Calculated properties

Mg3(AsO4)2 (No. 14) / HSE06 / theoretical energy gap 5.98 eV
Ba3Mn2PtO9 (No. 166) / r2SCAN+U / theoretical energy gap 1.88 eV
CdWSbO6 (P42nm) / r2SCAN+U / theoretical energy gap 1.80 eV
CrGeF6 (No. 148) / HISS (remark: doubtful: this method may have relaxed the cell to another structure than the given one) / theoretical energy gap 4.94 eV
ZrTa3O6 (No. 148) / HSE06 / theoretical energy gap 1.97 eV
BiSbTe5 (No. 8), -3% [010] uniaxial strain, lateral dimensions fixed / HSE06+D3(BJ) / theoretical energy gap 0.69 eV
ScVO4 (No. 88), at the lattice parameters of LuVO4 / optPBE-vdW / theoretical energy gap 2.28 eV [experiment: unstrained ScVO4 (I41/amd): optical gap 3.49 eV (77 K, lowest band of the luminescence excitation spectrum)]
Li2SrTa2O7 (No. 139) / HSE06 / theoretical energy gap 3.69 eV [experiment: band gap 3.9 eV (powder, diffuse reflectance)]
Ba3Ga4Sn7 (C2/m) / r2SCAN / theoretical energy gap 0.00 eV
Ga2AlAs3 (No. 119), -2.4% (001) biaxial strain / PBEsol / theoretical energy gap 0.93 eV
SrLa2ThN4 (No. 42) / HSE06 / theoretical energy gap 1.56 eV
RbPF6 (R-3m) / HSE06 / theoretical energy gap 9.96 eV
CuCoPu2O8 (No. 65) / HSE06 / theoretical energy gap 1.82 eV
Mo9Se11 (P63/m) / r2SCAN / theoretical energy gap 0.00 eV
P2TeO8 (C2/m) / r2SCAN+D3(BJ) / theoretical energy gap 2.67 eV
Ba3HfTi2P6 (No. 12) / HSEsol+SOC / theoretical energy gap 0.00 eV